{"formula": "Cs3CdH5", "sg": "I4/mcm", "xc": "r2SCAN", "average volume of cesium atoms by Bader partitioning [Å3]": 40.0, "average volume of cadmium atoms by Bader partitioning [Å3]": 25.1, "average volume of hydrogen atoms by Bader partitioning [Å3]": 15.5}
{"formula": "orthorhombic Fe3PtPd2Ni2 intermetallic", "sg": "Amm2, no. 38", "case": "ε_biax = +1% in the (010) plane", "xc": "PBEsol", "N(E) within ~0.2 eV of E_F [states/eV per atom]": 0.840, "degree of spin polarisation around E_F [%]": -62.48, "highest spin magnetic moment among all atomic sites [μ_B]": 2.990}
{"formula": "tetragonal Ca4BiSbN", "sg": "I4mm, no. 107", "xc": "r2SCAN+rVV10", "unscreened Drude ħω_p [eV]": 2.48, "minimum Drude plasma frequency over polarization directions [eV]": 2.11, "lowest plasmon excitation energy [eV]": 1.55, "transparency window width above the plasmon energy [eV]": 0.00, "α_s (opaque sample) [%]": 68, "daylight transmission at 10 nm thickness [%]": 90}
{"formula": "Ba8Sb4OF2", "sg": "I4/mmm", "xc": "r2SCAN+rVV10", "O 2p orbital occupancy per atom": 5.3, "DOS-weighted average of E − E_VBM over occupied O 2p states [eV]": -2.73, "F 2p orbital occupancy per atom": 5.7, "DOS-weighted average of E − E_VBM over occupied F 2p states [eV]": -6.62}
{"formula": "orthorhombic YMg5Pd3Zn3 intermetallic", "sg": "Imm2, no. 44", "xc": "PBEsol", "crystallographic density D_x [g cm⁻³]": 5.832, "average nearest-neighbor distance [Å]": 2.749, "cell parameter a [Å]": 4.630, "cell parameter along the b axis [Å]": 13.78, "lattice parameter c [Å]": 6.479, "average nearest-neighbor distance at the 8-coordinate Y site [Å]": 2.912}
{"formula": "elpasolite Rb2NaCrF6", "xc": "r2SCAN+U", "volume per atom [Å3/atom]": 14.8, "measured": "volume = 14.91 Å³/atom (diffraction)"}
{"formula": "tetragonal BeAl2SiN4", "sg": "I-42m, no. 121", "case": "Li_Be defect", "xc": "r2SCAN with HSE06 band edges", "remark": "further charges may be stable", "zero-phonon line (ZPL) for electron capture at q = 0 [eV]": 3.36, "lattice reorganization energy λ (e⁻ capture, initial q = 0) [eV]": 0.77, "mean energy of the phonons coupled to electron capture by a center of charge 0 [meV]": 85, "lower-bound Huang-Rhys factor for capture of an electron by the defect with charge 0": 9.1, "classical barrier for nonradiative electron capture in the 0 charge state [eV]": 2.16, "PL peak position for radiative electron capture by the 0 charge state [eV]": 2.59}
{"formula": "orthorhombic silver gold germanide Ag4Au3Ge", "sg": "Immm, no. 71", "xc": "r2SCAN", "Ag 4d contribution to N(E_F) in states per eV per Ag atom": 0.052, "Au 5d contribution to N(E_F) in states per eV per Au atom": 0.087, "Ge 4s contribution to N(E_F) in states per eV per Ge atom": 0.088, "Ge 4p contribution to N(E_F) in states per eV per Ge atom": 0.64}
{"formula": "monoclinic Sr2ScSbO6", "sg": "C2/m, no. 12", "xc": "HSE06", "electronic contribution to the dielectric constant": 3.72, "refractive index": 1.93, "birefringence Δn": 0.012, "R (below E_g)": 0.100, "electronic polarizability [Å³ per formula unit]": 14.8}
{"formula": "tetragonal calcium yttrium platinum phosphide Ca2YPt7P3", "sg": "I-4m2, no. 119", "xc": "r2SCAN", "reflectivity (450 nm) [%]": 46, "reflectivity (550 nm) [%]": 52, "reflectivity (633 nm) [%]": 53, "reflectivity (650 nm) [%]": 54}
{"formula": "tetragonal Ni2RhGa3 intermetallic", "sg": "P4/mmm, no. 123", "xc": "r2SCAN", "average volume of nickel atoms by Bader partitioning [Å3]": 12.1, "average volume of rhodium atoms by Bader partitioning [Å3]": 16.1, "average volume of gallium atoms by Bader partitioning [Å3]": 11.5}
{"formula": "tetragonal Zr4RhAl intermetallic", "sg": "I422, no. 97", "xc": "r2SCAN", "EFG V_zz (Al) [×10²¹ V/m²]": 1.03, "Al-site field-gradient asymmetry parameter": 0.00, "absolute value of the nuclear quadrupole coupling constant of aluminum [MHz]": 3.67, "highest Al NQR frequency [MHz]": 1.10}